DFT results

Q: What does r²SCAN+rVV10 give for Cs2AuHI6 (space group I4/mmm, No. 139)?
A: The volume is 39 Å³ per atom.

Task: estimate the HSE06 result for double perovskite Sr2MgOsO6.
Answer: volume 12 Å³ per atom

Task: estimate the r2SCAN result for Y6In3O (space group Cmc21, No. 36).
Answer: volume 27 Å³ per atom

Task: estimate the r2SCAN result for V2NiCuSi2 (space group Pmn21).
Answer: volume 12 Å³ per atom

Q: What does r²SCAN+U give for AlRuVO5 (space group Cc, No. 9)?
A: The volume is 10 Å³ per atom.

Q: What does r2SCAN give for tin(II) selenide (space group I4/m, No. 87)?
A: The volume is 34 Å³ per atom.
Experimentally, SnSe (Fm-3m) has a volume of 27.27 Å³/atom (diffraction).

Q: What does r2SCAN give for K2AsS3 (space group C2/m, No. 12)?
A: The volume is 31 Å³ per atom.

Task: estimate the r²SCAN+rVV10 result for NaAc3Se4 (space group Cmmm, No. 65).
Answer: volume 30 Å³ per atom

Q: What does BLYP give for K2Au2ZrTe4 (space group C222, No. 21)?
A: The volume is 37 Å³ per atom.

Q: What does LDA give for H4PbPCl3 (space group R3, No. 146)?
A: The volume is 19 Å³ per atom.

Q: What does r²SCAN+rVV10 give for LiAu2Br5 (space group P1)?
A: The volume is 30 Å³ per atom.

Q: What does HSE06 give for AgCoP (space group P4/nmm, No. 129)?
A: The volume is 14 Å³ per atom.